Simulation summary

r2SCAN gives Sr3Ga2S6 (I4/mmm) a lowest optical phonon at the zone centre (negative if imaginary) of 39.82 cm⁻¹.

r²SCAN+D3(BJ) gives Ca2ScAuO6 (Fm-3m) a lowest optical phonon at the zone centre (negative if imaginary) of -232.6 cm⁻¹, a mean electronic relative permittivity of 5.229, a long-wavelength refractive index (mean over directions) of 2.287 and a birefringence (extraordinary less ordinary index) of 0.000.

r2SCAN gives orthorhombic BaF2 (Pnma) (at 300 K) a median free path (heat carriers) of 7.7 nm, a median speed (heat carriers) of 1.9 km/s and a median lifetime (heat carriers) of 3.7 ps.

r2SCAN predicts that Y6CrSi2S14 (P1) has a mean spins with what they induce (Cr) of 4 μB.

r2SCAN predicts that Y2MgGa2 (P4/mbm) has a reflectance (450 nm) of 46 %, a reflectance (550 nm) of 48 %, a reflectance (633 nm) of 44 % and a reflectance (650 nm) of 43 %.

r²SCAN+rVV10 shifted to the HSE06 gap predicts that Pt3P2S8 (P-3m1) has a refractive index at 589 nm (across c) of 2.62 and a refractive index at 589 nm (along c) of 2.77.

r²SCAN+rVV10 on a learned potential's paths predicts that v_Ba migration in BaTe2 (I4/mcm) (ion charge: 2, path: the easiest) has a migration barrier of 0.91 eV.

r2SCAN predicts that BaSrCa2Au4 (R-3m) has a mean Bader basin volume (Ba) of 29.2 Å³, a mean Bader basin volume (Sr) of 19.9 Å³, a mean Bader basin volume (Ca) of 15.2 Å³ and a mean Bader basin volume (Au) of 36.8 Å³.

Experiment gives Ge0.3Si0.7 (alloy, amorphous) an optical gap of 1.5 eV (film, hydrogenated (a-SiGe:H), Tauc plot). HSE06 predicts that ordered Ge0.3Si0.7 (Cm) has a calculated band gap of 1.1 eV.

r2SCAN predicts that Mn2RuSi (I-4m2) has a largest atomic moment of 3.38 μB, a magnetisation of 0.00 T, a size of the spin polarisation at Fermi level of 81 % and a lead of parallel spins over the best other order of -239 meV per magnetic atom.

r²SCAN + SOC gives electrons in Pt5InAs (P4/mmm) (remark: The undoped crystal's own electrons and holes change the coefficient by 10 μV/K or more up to 10²¹ per cm³ at 300 K, up to 10²¹ at 600 K and up to 10²¹ at 900 K, and the second set's often at heavier doping and lower temperature too. Those values hang on the overlap, and on giving electrons and holes the same relaxation time. r2SCAN can close a real gap. HSE06 gives these bands no gap) a highest power factor over relaxation time (300 K) of 1.1 ×10¹⁰ W/(m K² s), a highest power factor over relaxation time (600 K) of 5.3 ×10¹⁰ W/(m K² s) and a highest power factor over relaxation time (900 K) of 10 ×10¹⁰ W/(m K² s).

PBEsol gives Pd2CuSn (P4/mmm) (at 4 GPa) (remark: without LO-TO splitting) a top optical phonon of 220 cm-1.

r²SCAN+rVV10 gives InAsSe (Pnma) (at 300 K) a median speed (heat carriers along the best direction) of 1.6 km/s and a median lifetime (heat carriers along the best direction) of 22 ps.

r²SCAN+rVV10 gives RbCuMgCl6 (C2) an electron density of states mass of 8.2 m_e, an effective density of conduction states at 300 K of 5.8e+20 per cm³, a hole mass of 8.2 m_e, a hole density of states mass of 9.8 m_e, an effective density of valence states at 300 K of 7.7e+20 per cm³ and a distance to the next valence band of 0.15 eV.

r²SCAN with HSE06 band edges gives a C-for-O substitution (CO) in Lu2SiO5 (P2_1/c) (site 4e at 0.29 0.06 0.3) a zero phonon line (hole capture at charge +1) of 3.42 eV, a relaxation energy (hole capture at charge +1) of 2.85 eV, a mean phonon energy (hole capture at charge +1) of 32 meV, a lower bound on the Huang Rhys factor (hole capture at charge +1) of 89.4 and a classical barrier to nonradiative capture (hole capture at charge +1) of 0.03 eV.

r²SCAN+rVV10 predicts that RbLiSeCl6 (P312) has an energy above hull of 68 meV/atom, a cohesive energy of 2.70 eV/atom and a density of 2.48 g/cm³.

r²SCAN + SOC predicts that electrons in Zn2HfO4 (C2/m) has a highest power factor over relaxation time (300 K) of 2.5 ×10¹⁰ W/(m K² s), a highest power factor over relaxation time (600 K) of 6.9 ×10¹⁰ W/(m K² s) and a highest power factor over relaxation time (900 K) of 12 ×10¹⁰ W/(m K² s).

r2SCAN predicts that PdPt9Sn2 (P4/mmm) has a width of hyperbolic range of 0.00 eV and a mean interband ε2 from 800 to 2500 nm of 47.

r2SCAN predicts that ordered Mg0.25Hg0.75S0.5Te0.5 (Pm) (+1.6% biaxial strain in the (001) plane) has a longest distance from Mg to its first shell of neighbours of 2.425 Å and a strain normal to the (001) plane of -1.820 %.

r²SCAN+rVV10 predicts that HgInBr (P4/nmm) has an absorption of a small sphere in water (400 to 700 nm) of 13 μm²/μm³ and an absorption of a small sphere in water (700 to 1350 nm) of 7.2 μm²/μm³.

r²SCAN with HSE06 band edges gives a S-on-Se antisite (SSe) in ordered Sc2Se0.5S2.5 (C2/m) (in the growth that favours it most) a formation energy with Fermi level at valence band top (charge 0) of -0.04 eV.

r²SCAN with HSE06 band edges predicts that an O self-interstitial (O_i) in Ba3Al(BO3)3 (R-3) (in the growth that favours it most) has a formation energy with Fermi level in mid gap of 1.29 eV.

r2SCAN predicts that InB4NAs4 (R3m) (+2.4% biaxial strain in the (10-10) plane, other dimensions held) has a lowest optical phonon at the zone centre (negative if imaginary) of 67.50 cm⁻¹.

r²SCAN+rVV10 gives the (110) surface of ThRhSb (F-43m) (ending in ThRhSb over ThRhSb) a surface energy of 1.4 J/m2.

Measurements on unstrained PbS (Fm-3m) find a highest zone-centre phonon of 65.04 cm⁻¹ (300 K, zone-centre TO phonon). optB88-vdW predicts that galena (PbS) (Fm-3m) (+1% uniaxial strain along [110]) (remark: without LO-TO splitting) has a top optical phonon of 43 cm-1.

r2SCAN predicts that Sr6Ca12Mg (R-3) has a field gradient Vzz (Sr) of 0.87 ×10²¹ V/m², a field gradient's asymmetry (Sr) of 0.60, a quadrupole coupling size (Sr) of 6.43 MHz, a highest NQR line (Sr) of 1.04 MHz, a field gradient Vzz (Mg) of -0.32 ×10²¹ V/m² and a field gradient's asymmetry (Mg) of 0.00.

PBEsol gives TaAl5 (Amm2) a density of states within about 0.2 eV of the Fermi level of 0.366 states/eV per atom, a Drude plasma energy (mean over directions) of 5.388 eV and a resistivity times mean free path, ρλ (mean over directions) of 12.74 10⁻¹⁶ Ω m².

PBEsol predicts that a Sn-for-Al substitution (SnAl) in Ni5Al (Cmmm) (1 in 6) has a lattice constant a of 3.546 Å, a lattice constant b of 10.51 Å, a lattice constant c of 3.503 Å, a mean distance from the doped site to its 12 nearest neighbours of 2.550 Å and a change in volume per atom of 1.688 %.

r2SCAN gives Cr19S30 (P-1) a states at the Fermi level per eV per atom of its element (Cr 3d) of 0.25 and a states at the Fermi level per eV per atom of its element (S 3p) of 0.29.

r2SCAN predicts that Ti2Pt2In (P4/mbm) has an interband ε2 (3 eV) of 13 and an interband ε2 (5 eV) of 12.

r2SCAN predicts that La2Fe (Pnma) has a states at the Fermi level per eV per atom of its element (La 5d) of 0.72, a states at the Fermi level per eV per atom of its element (La 4f) of 0.085 and a states at the Fermi level per eV per atom of its element (Fe 3d) of 0.55.

r²SCAN+rVV10 gives AgPtTe4 (C2/m) an energy of formation of -0.2 eV/atom.